Computed values

crystal  space group  case  functional  remark  result  measured
Hf2Co3Cu4  Fmmm  -  r²SCAN + spin-orbit coupling  -  magnetization due to electron spin 0.35 T  -
VPt3  Pm-3m  -  SOGGA  -  average volume per atom 14 Å3/atom  volume = 14.59 Å³/atom (diffraction)
Mg6IrCu5  Cmmm  -  r²SCAN  -  real part of the dielectric function at 633 nm -16; ε_2 at 633 nm 15  -
Ba6SnNb4O18  R-3m  Nb on Sn's site  r²SCAN with HSE06 band edges  further charges may be stable  zero-phonon transition energy for hole capture by the q = 0 defect 3.80 eV; lattice relaxation energy for hole capture by the 0 charge state 0.58 eV; ⟨ħω⟩ (h⁺ capture, initial q = 0) 80 meV; lower-bound estimate of the Huang–Rhys parameter S for hole trapping in charge state 0 7.3; peak emission energy E_em for hole capture at charge 0 (if radiative) 3.22 eV  -
Tl2CeP2S7  P21/c  -  r²SCANh  -  local spin moment on Ce 0.99 μB  -
Ba2CuO2F  R-3m  biaxially strained by -1% in the (0001) plane  r²SCAN+D3(BJ)-ATM  without LO-TO splitting  maximum zone-center phonon frequency (no LO-TO splitting) 647 cm^-1  -
nine-layer rhombohedral BaRuO3(10-14) surface  -  terminated by Ru over 2 O and, on the other side, terminated by 2 O over Ba  r²SCAN  -  avg. surface energy γ_s 0.99 J/m²; mean surface stress (f_xx + f_yy)/2 (tension positive) 0.2 N/m  -
La4AuO4I3  Amm2  -  r²SCAN+rVV10  -  oxygen 2p occupation number per atom 4.7; centre of gravity of the occupied O 2p states with respect to the top of the valence band -2.36 eV; iodine 5p occupation number per atom 5.3; centre of gravity of the occupied I 5p states with respect to the top of the valence band -1.61 eV  -
In4P2BiSb  Pmm2  -  PET-OMat-S (machine-learned potential)  -  G_VRH 19.65 GPa; Hill-averaged Young's modulus 50.96 GPa; Poisson's ratio (Hill) 0.297; longitudinal wave speed c_L in a polycrystal 3.510 km s⁻¹; speed of sound (shear waves, polycrystal) 1.888 km s⁻¹; Debye temperature from elastic wave velocities 197.5 K  -
La5Zn2Sb  I4/mcm  -  r²SCAN  -  enthalpy of formation -0.6 eV per atom  -
SrCa5S6  C2/m  V_{Sr} defect  r²SCAN with HSE06 band edges  -  charge-state transition level (2+/−) referenced to the VBM 0.63 eV; charge-state transition level (2+/−) under the CBM 2.79 eV; charge-state transition level (−/2−) referenced to the VBM 0.93 eV; charge-state transition level (−/2−) under the CBM 2.49 eV  -
PaAs2  P4/nmm  -  r²SCAN  -  mean interband ε″ (800–2500 nm) 17  -
K2CrMnH7  Pbcn  -  a learned potential, on a structure that the potential relaxed and DFT didn't  -  V_MLIP (MLIP-relaxed geometry, not DFT-relaxed) 13.96 Å3/atom; formation energy from a machine-learning potential on its own relaxed structure without DFT relaxation -0.081 eV per atom; energy relative to competing phases from a machine-learning potential, on a geometry optimized with the potential but not with DFT 57 meV atom⁻¹  -
Fe2Zn3  I4/mmm  -  r²SCAN  -  Fe-3d N(E_F) per eV per Fe atom 0.63; Zn-3d N(E_F) per eV per Zn atom 0.008  -
Ba2VO3(PO4)  Cm  -  r²SCAN  -  V_zz(Ba) 10.4 ×10²¹ V/m²; (V_xx − V_yy)/V_zz at the Ba site 0.47; abs(C_Q) for Ba 59.1 MHz; position of the highest-frequency peak in the barium NQR spectrum 30.6 MHz; V_zz(V) 3.19 ×10²¹ V/m²; (V_xx − V_yy)/V_zz at the V site 0.17  -
BaSnV2O8  P-3  -  r²SCAN  -  V_zz(V) 0.48 ×10²¹ V/m²; (V_xx − V_yy)/V_zz at the V site 0.00; abs(C_Q) for V 0.602 MHz; position of the highest-frequency peak in the vanadium NQR spectrum 0.129 MHz  -